DFT results

r2SCAN run on Ru4Cu3NaO12 (space group Im-3) finished: density = 6.69 g/cc, E_hull (compound itself excluded from the hull) = -6 meV atom⁻¹, energy of cohesion = 4.73 eV atom⁻¹, electronic DOS g(E_F) = 0.25 per eV per atom
r2SCAN run on AlCuYb (space group P-62m) finished: density = 7.81 g/cc, E_hull (compound itself excluded from the hull) = 0 meV atom⁻¹, energy of cohesion = 3.56 eV atom⁻¹, electronic DOS g(E_F) = 0.98 per eV per atom
r2SCAN+U run on V2O5 (space group I4_1) finished: density = 1.85 g/cc, E_hull (compound itself excluded from the hull) = 58 meV atom⁻¹ [expt.: V2O5 (rhombic, Pmmn): density 3.357 g/cm³ (291 K)]
r2SCAN run on AlMg4SbTe4 (space group R3m) finished: density = 3.82 g/cc, E_hull (compound itself excluded from the hull) = 29 meV atom⁻¹, energy of cohesion = 3.08 eV atom⁻¹
r2SCAN run on Al3Os9Y2Lu4 (space group R-3m) finished: density = 14.00 g/cc, energy of cohesion = 6.53 eV atom⁻¹, electronic DOS g(E_F) = 0.83 per eV per atom
r2SCAN+rVV10 run on AgPO3 (space group P2_12_12_1) finished: density = 4.47 g/cc, E_hull (compound itself excluded from the hull) = 46 meV atom⁻¹, energy of cohesion = 4.74 eV atom⁻¹
r2SCAN+rVV10 run on Sn2CrTlSe6 (space group Cmcm) finished: density = 5.56 g/cc, E_hull (compound itself excluded from the hull) = -1 meV atom⁻¹, energy of cohesion = 3.48 eV atom⁻¹
r2SCAN+rVV10 run on InPd2Ca2 (space group C2/c) finished: density = 6.00 g/cc, E_hull (compound itself excluded from the hull) = -35 meV atom⁻¹, energy of cohesion = 3.94 eV atom⁻¹, electronic DOS g(E_F) = 0.28 per eV per atom
r2SCAN run on SnFeHf (space group F-43m) finished: density = 9.75 g/cc, E_hull (compound itself excluded from the hull) = 129 meV atom⁻¹, energy of cohesion = 4.90 eV atom⁻¹, electronic DOS g(E_F) = 0.38 per eV per atom
r2SCAN run on Mn2MgCa2P2O2 (space group I4/mmm) finished: density = 3.70 g/cc, energy of cohesion = 4.64 eV atom⁻¹
r2SCAN run on Cs2AgTeCl (space group P-6m2) finished: density = 4.47 g/cc, E_hull (compound itself excluded from the hull) = 10 meV atom⁻¹, energy of cohesion = 2.92 eV atom⁻¹
r2SCAN+rVV10 run on TaRhO4 (space group P-42_1m) finished: density = 8.67 g/cc, E_hull (compound itself excluded from the hull) = -18 meV atom⁻¹, energy of cohesion = 6.50 eV atom⁻¹
r2SCAN+rVV10 run on LaBaLiCl6 (space group P3) finished: density = 3.70 g/cc, E_hull (compound itself excluded from the hull) = 32 meV atom⁻¹, energy of cohesion = 4.50 eV atom⁻¹
r2SCAN+rVV10 run on InBH4 (space group F-43m) finished: density = 2.89 g/cc, E_hull (compound itself excluded from the hull) = 94 meV atom⁻¹, energy of cohesion = 3.02 eV atom⁻¹
r2SCAN+D4 run on P3N3Br6 (space group Cm) finished: density = 3.13 g/cc, E_hull (compound itself excluded from the hull) = 27 meV atom⁻¹ [expt.: P3N3Br6 (Pnma): density 3.182 g/cm³ (single crystal, X-ray)]
PBE run on Na2BeCl4 (space group P21/m) finished: density = 1.93 g/cc, energy of cohesion = 3.34 eV atom⁻¹
r2SCAN run on Pb2AgPdBa (space group Cmce), nonmagnetic calculation finished: density = 9.32 g/cc, energy of cohesion = 3.40 eV atom⁻¹, electronic DOS g(E_F) = 0.50 per eV per atom
PBEsol run on rock salt YSe (space group Fm-3m) finished: density = 6.047 g/cc, average nearest-neighbour interatomic distance = 2.846 Å, lattice constant a = 5.692 Å, mean Y-site bond distance (CN = 6) = 2.846 Å [expt.: a = 5.701 Å (powder X-ray diffraction)]
PBE run on Ba3Tm4O9 (space group R32) finished: density = 7.67 g/cc
r2SCAN run on Li5NaF6 (space group P-3m1) finished: density = 2.76 g/cc, E_hull (compound itself excluded from the hull) = 24 meV atom⁻¹, energy of cohesion = 4.30 eV atom⁻¹
PBE run on GdLiRb2Br6 (space group Fm-3m) finished: density = 3.91 g/cc, E_hull (compound itself excluded from the hull) = 13 meV atom⁻¹, energy of cohesion = 3.31 eV atom⁻¹
r2SCAN+rVV10 run on ThPo (space group P-6m2) finished: density = 10.97 g/cc, energy of cohesion = 5.28 eV atom⁻¹, electronic DOS g(E_F) = 0.263 per eV per atom
r2SCAN+rVV10 run on KGeIF2 (space group P2_1/m) finished: density = 3.53 g/cc, E_hull (compound itself excluded from the hull) = 82 meV atom⁻¹, energy of cohesion = 3.68 eV atom⁻¹
r2SCAN run on Be2MgB2C (space group I4/mmm) finished: density = 2.26 g/cc, E_hull (compound itself excluded from the hull) = 329 meV atom⁻¹, energy of cohesion = 4.79 eV atom⁻¹, electronic DOS g(E_F) = 0.21 per eV per atom
r2SCAN+U run on ReMnCl6 (space group C2) finished: density = 3.63 g/cc, E_hull (compound itself excluded from the hull) = -34 meV atom⁻¹
r2SCAN run on TaAgS3 (space group C2/m) finished: density = 6.43 g/cc, E_hull (compound itself excluded from the hull) = 62 meV atom⁻¹, energy of cohesion = 4.67 eV atom⁻¹ [expt.: TaAgS3 (phase not stated): density 6.82 g/cm³ (orthorhombic, layered)]
r2SCAN run on rhombohedral perovskite TiHgO3 (space group R3c) finished: density = 8.54 g/cc, E_hull (compound itself excluded from the hull) = 70 meV atom⁻¹, energy of cohesion = 4.82 eV atom⁻¹
r2SCAN+D4 run on Si2AsPCl2 (space group Pm) finished: density = 2.72 g/cc, E_hull (compound itself excluded from the hull) = 35 meV atom⁻¹
r2SCAN+U run on CsVF3 (space group P63/mmc) finished: density = 4.35 g/cc, E_hull (compound itself excluded from the hull) = 33 meV atom⁻¹
r2SCAN run on TlCuZrSe3 (space group Cmcm) finished: density = 6.84 g/cc, E_hull (compound itself excluded from the hull) = -19 meV atom⁻¹, energy of cohesion = 4.24 eV atom⁻¹
r2SCAN+U run on FeNa3O4 (space group P2/c) finished: density = 3.57 g/cc
r2SCAN run on Rb2N3Cl (space group I4/mmm) finished: density = 2.90 g/cc, E_hull (compound itself excluded from the hull) = 32 meV atom⁻¹, energy of cohesion = 3.69 eV atom⁻¹